Computed values

Crystal & Symmetry & Case & measured & Method & Remark & Result \\
\hline
MgZnTeSe & R3m & - & - & HSE06+D3 & - & calculated Eg (direct) 2.66 eV; mass per unit volume 4.63 g/cm^3; signed distance to the hull of all other phases (positive above) 73 meV/atom \\
AgBiFe₂O₆(O₂) & P1 & - & - & PBEsol+U & signs depend on the cell's orientation & piezoelectric tensor component e11 0.91 C/m²; piezoelectric tensor component e12 0.94 C/m²; piezoelectric tensor component e13 0.83 C/m²; piezoelectric tensor component e14 0.58 C/m²; piezoelectric tensor component e15 -0.04 C/m²; piezoelectric tensor component e16 -0.74 C/m² \\
L21 Cu₂NiSn & - & - & volume = 13.26 Å³/atom (diffraction) & MS2 & - & average volume per atom 13.4 A^3/atom \\
Hg3IrO6 & R-3 & - & - & HSE06 & - & calculated Eg (direct) 1.21 eV \\
NaThSb₂ & Pbcm & - & - & r2SCAN & - & Fermi velocity (RMS average) 4.72 10⁵ m/s; Drude plasma frequency for E ∥ a 1.19 eV; unscreened plasma frequency along b 1.31 eV; intraband plasma frequency for c-axis polarisation 4.63 eV; r2SCAN plasma frequency anisotropy ωp,max/ωp,mid 3.5 \\
La5Cu2Bi & I4/mcm & Sb substituting for Bi, 1 in 4 & - & MACE-MPA-0 (machine-learned potential) & - & energy of substitution -0.53 eV \\
Ga6Se5S & - & neutral Ga vacancy (site 1 of 6) in a sheet, 36-atom cell, from the pure elements & - & SevenNet-l3i5 (machine-learned potential) & - & E_form 2.19 eV \\
Cu₂CdSnSe₂S₂ & C2 & Dy_Cd center, in the growth regime where the defect forms most readily & - & r2SCAN with HSE06 band edges & - & formation energy ΔEf with the Fermi level at the center of the bandgap 1.11 eV \\
YPd₅As & P4/mmm & (101) face, terminated by a half-occupied layer of Pd over Pd and Pd & - & r2SCAN & - & tensile surface stress τ averaged over in-plane directions 0.3 N/m \\
HgZn3Se4 & Pmn21 & at 300 K & - & r2SCAN+rVV10 & - & cutoff frequency for 50% of the phonon heat transport in 100 nm grains 60 cm^-1; cutoff frequency for 90% of the phonon heat transport in 100 nm grains 111 cm^-1 \\
ZrS₂ & R3̄m & (0001)-plane biaxial strain: +1% & unstrained ZrS2 (P-3m1): band gap = 1.82 eV & GW (G₀W₀@r2SCAN) & - & calculated energy band gap 1.96 eV \\
La₂ZnGe₃ & Fmmm & - & - & r2SCAN & - & unscreened plasma energy of the conduction electrons 3.07 eV; lowest principal unscreened plasma frequency 2.30 eV; lowest plasmon energy 13.71 eV; localized surface plasmon resonance quality factor −ε1/ε2 at 633 nm 0.10; solar energy absorption of an opaque layer 44 %; daylight transmission at 10 nm thickness 32 % \\
Cu₃NiCr₈S₁₆ & R3m & - & - & r2SCAN & - & elastic constant C11 145 GPa; elastic constant C12 70.7 GPa; elastic constant C13 65.4 GPa; elastic constant C33 152 GPa; elastic constant C44 34.3 GPa; elastic constant C14 -6.0 GPa \\
Zr3Rh4Cu & Pmmm & - & - & r2SCAN & - & principal component of the electric field gradient at the copper site -2.83 ×10²¹ V/m²; EFG asymmetry parameter η at the Cu site 0.05; size of the Cu NMR quadrupolar coupling CQ 15.0 MHz; highest Cu NQR frequency 7.53 MHz \\
BaIrRhGa₅ & C2/m & - & - & MACE-MPA-0 (machine-learned potential) & - & average volume per atom 20.5 A^3/atom \\
CaY₂Si₂ & P4/mbm & - & - & r2SCAN & - & shear modulus G 51.8 GPa; tensile modulus 124 GPa; Poisson's ratio 0.20; mass per unit volume 3.76 g/cm^3; bulk modulus −V(∂P/∂V) 69.5 GPa; AU 0.16 \\